| Crystal | Symmetry | Case | measured | Functional | Remark | Result |
|---|---|---|---|---|---|---|
| Pb₂BiTaO₆ | R-3, rhombohedral | - | - | HSE | - | theoretical least direct gap 2.90 eV; theoretical band gap with spin-orbit coupling 2.56 eV; theoretical least direct gap with spin-orbit coupling 2.61 eV |
| SrInAlS₄ | Cmcm, orthorhombic | - | - | HSE | - | theoretical least direct gap 2.59 eV; theoretical band gap with spin-orbit coupling 2.59 eV |
| LaY₃Ti₄O₁₂ | Pm, monoclinic | - | - | HSE | - | theoretical least direct gap 2.10 eV |
| RbCrPuO6 | P21 | - | - | HSE | - | theoretical least direct gap 3.06 eV |
| monteponite (cadmium oxide) | - | - | smallest direct gap = 2.28 eV (100 K, thermoreflectance), optical gap = 2.1 eV (mostly optical gaps, may exceed electronic gap) | HSE | - | theoretical least direct gap 2.27 eV; theoretical band gap with spin-orbit coupling 0.88 eV |
| RbLaTiS₄ | P2₁/m, monoclinic | - | - | HSE | - | theoretical least direct gap 3.19 eV; theoretical band gap with spin-orbit coupling 3.13 eV |
| IrSbAs | P2₁/c, monoclinic | - | IrSbAs (phase not stated): band gap = 0.4 eV (ceramic, thermal gap, approximate, from data up to 800 K, resistivity vs temperature) | HSE | - | theoretical least direct gap 1.35 eV; theoretical band gap with spin-orbit coupling 1.22 eV; theoretical least direct gap with spin-orbit coupling 1.30 eV |
| Cu₂CdSiSeS₃ | Pmn2₁, orthorhombic | - | - | HSE | - | theoretical least direct gap 2.08 eV |
| Zn₃SnF₈ | Cm, monoclinic | - | - | HSE | - | theoretical least direct gap 5.50 eV; theoretical band gap with spin-orbit coupling 5.00 eV; theoretical least direct gap with spin-orbit coupling 5.49 eV |
| C₂₀H₂₂MnN₁₂O₄ | P-1, triclinic | - | - | HSE | - | theoretical least direct gap 3.71 eV |
| Sm₂O₂Se | P-3m1, trigonal | - | - | r²SCAN | 4f levels left out | theoretical least direct gap 3.00 eV |
| Cu₂GaAlO₄ | P-3m1, trigonal | - | - | r²SCAN | - | theoretical least direct gap 2.65 eV |
| C₁₁H₁₄Cl₂F₄N₂OOs | P-1, triclinic | - | - | r²SCAN+rVV10 | - | theoretical least direct gap 0.49 eV; theoretical band gap with spin-orbit coupling 0.49 eV |
| Nb₃IBr₇ | P3m1, trigonal | - | - | r²SCAN+rVV10 | - | theoretical least direct gap 0.64 eV; theoretical band gap with spin-orbit coupling 0.56 eV |
| LiCr₂F₆ | Pc, monoclinic | - | - | r²SCAN+U | - | theoretical least direct gap 1.04 eV |
| NaAmP₂S₆ | P-1, triclinic | - | - | HSE | - | theoretical least direct gap 1.75 eV |
| Rb3Hg2MnCl9 | P-3m1 | - | - | HSE | - | theoretical least direct gap 1.62 eV; theoretical band gap with spin-orbit coupling 1.13 eV |
| Fr2RbAlCl6 | Fm-3m | - | - | HSE | - | theoretical least direct gap 6.06 eV; theoretical band gap with spin-orbit coupling 6.03 eV; theoretical least direct gap with spin-orbit coupling 6.03 eV |
| MnScTiO5 | Pbam | - | - | r²SCAN+U | - | theoretical least direct gap 2.03 eV |
| Rb₂PbCoO₄ | I-4, tetragonal | - | - | HSE | - | theoretical least direct gap 1.37 eV; theoretical band gap with spin-orbit coupling 1.14 eV |
| SrUTaO₆ | P-31c, trigonal | - | - | r²SCAN+U | - | theoretical least direct gap 2.35 eV; theoretical band gap with spin-orbit coupling 2.13 eV |
| C₈H₉BO₅ | P-1, triclinic | - | - | r²SCAN+rVV10 | - | theoretical least direct gap 3.55 eV |
| C₁₈H₁₄Cl₂N₂Pd | C2/c, monoclinic | - | - | r²SCAN+rVV10 | - | theoretical least direct gap 2.53 eV |
| Ba₂BiInSe₅ | Cmc2₁, orthorhombic | structure from r2SCAN with the rVV10 vdW correction | - | CAM-B3LYP | - | theoretical least direct gap 4.54 eV |